Simulation summary

FeRh2In in P4/mmm by r²SCAN+SOC -> density of states within about 0.2 eV of the Fermi level 0.584 states/eV per atom, largest spin moment on one atom 3.418 μB, largest orbital moment on one atom, in size 0.044 μB
MgCd3O4 in Pmmm, (001) biaxial strain, ε = -1.5% by TPSS -> density of states within about 0.2 eV of the Fermi level 0.067 states/eV per atom
V5Ag in Cmmm by DFT-PBEsol -> density of states within about 0.2 eV of the Fermi level 0.946 states/eV per atom, shear modulus (Hill average) 68.10 GPa, Young's modulus (Hill average) 181.9 GPa, Drude plasma energy (mean over directions) 3.966 eV, resistivity times mean free path, ρλ (mean over directions) 10.10 10⁻¹⁶ Ω m², Poisson's ratio (Hill average) 0.336
Mo8CrW in P-1 by rev-vdW-DF2 -> density of states within about 0.2 eV of the Fermi level 0.671 states/eV per atom
RuPt8 in I4/mmm by DFT-r2SCAN -> density of states within about 0.2 eV of the Fermi level 1.707 states/eV per atom
MnPd2In in Fm-3m, (001) biaxial strain, ε = +1.5% by WC -> density of states within about 0.2 eV of the Fermi level 0.498 states/eV per atom, mean Fermi velocity 6.809 10⁵ m/s, spin polarisation near the Fermi level -24.09 %, largest spin moment on one atom 3.973 μB [experiment: unstrained MnPd2In (Fm-3m): ordered moment = 4.3 μB (powder, for Mn, neutron diffraction)]
manganese metal in P63/mmc by DFT-r2SCAN -> density of states within about 0.2 eV of the Fermi level 1.159 states/eV per atom, mean Fermi velocity 3.046 10⁵ m/s
WIr2 in C2/m, lattice fixed to that of WCo2 by DFT-r2SCAN -> density of states within about 0.2 eV of the Fermi level 0.578 states/eV per atom